First-principles data

According to r²SCAN, WRuPd (Cmcm) (remark: metallic, and in good metals electrons carry most of the heat) has a Pugh ratio (K/G) of 3.00, a longitudinal wave velocity of 5.23 km/s, a vt of 2.51 km/s, a vm of 2.83 km/s, a Debye temperature θD of 344 K and an amorphous limit of the lattice thermal conductivity of 0.95 W/m·K.
According to r2SCAN+U+rVV10, KCaCrBr6 (P-31c) has an average volume of potassium atoms by Bader partitioning of 21.8 Å³, an average volume of calcium atoms by Bader partitioning of 13.8 Å³, an average volume of chromium atoms by Bader partitioning of 10.3 Å³ and an average volume of bromine atoms by Bader partitioning of 40.1 Å³.
At the r²SCAN level, YZnGa2 (Cmcm) shows a 4d orbital population per Y atom (occupied states) of 2.3, a centre of gravity of the occupied Y 4d states with respect to the Fermi energy of -2.52 eV, a 3d orbital population per Zn atom (occupied states) of 9.9, a centre of gravity of the occupied Zn 3d states with respect to the Fermi energy of -7.80 eV, a 4s orbital population per Ga atom (occupied states) of 1.2 and a centre of gravity of the occupied Ga 4s states with respect to the Fermi energy of -6.77 eV.
In the lab, Cs2Hg6S7 (P42nm) shows a = 14.063, c = 4.189 Å (215 K, diffraction). According to HSE06, Cs2Hg6S7 (P42nm) has a lattice parameter a of 14.194 Å and a lattice constant c of 4.214 Å.
At the r²SCAN level, Hf2Ge (I4/mcm) shows a ħΩ_p of 3.8 eV, an rms electron speed at EF of 0.50 ×10⁶ m/s, a Fermi-level density of states g(EF) summed over spin of 0.42 per eV per atom, an EPC constant λ of 0.31, a transport electron-phonon coupling constant of 0.33 and a λtr-weighted median phonon energy of 14 meV.
At the r2SCAN+U level, NiCr3P6Te2O24 (P1) shows a valence band effective density of states Nv at 300 K of 5.2e+20 cm⁻³, a separation of the two highest valence bands in the VBM spin channel of 0.37 eV and an energy distance to the opposite-spin VBM of 0.42 eV.
At the r²SCAN level, TaNi2Cu (I4/mmm) shows a plasma energy ħω_p of 2.59 eV, a Fermi velocity vF (rms) of 2.31 ×10⁵ m/s, a resistivity–mean free path product (ρλ) of 23.6 ×10⁻¹⁶ Ω m², an ωp,min of 2.16 eV, a plasma frequency along the direction where it is highest of 2.78 eV and a ρλ product along the best axis of 21.5 ×10⁻¹⁶ Ω m².
According to r²SCAN, Y3Co4Si4 (Immm) has a μ0M of 0.098 T and a spin polarization of the density of states at the Fermi level of -3 %.
At the r2SCAN + SOC level, electrons in Zn3GaB6PO12 (R3m) shows a S at carrier concentration 1e+18 cm⁻³ and T = 300 K of -425 uV/K, a S at carrier concentration 1e+19 cm⁻³ and T = 300 K of -233 uV/K, a S at carrier concentration 1e+20 cm⁻³ and T = 300 K of -82 uV/K and a S at carrier concentration 1e+21 cm⁻³ and T = 300 K of -35 uV/K.
At the RPA@r2SCAN level, In2AlNAs2 (P-3m1) shows a formation energy from the elements of 0.05 eV/atom.
At the r²SCAN level, Ti6TaSn3 (P21/m) shows a μ0M of 0.036 T and a spin polarization of the density of states at the Fermi level of -14 %.
According to r²SCAN, ScFeGe2 (Pbam) has a 4p orbital population per Ge atom (occupied states) of 3.0 and a centre of gravity of the occupied Ge 4p states with respect to the Fermi energy of -3.44 eV.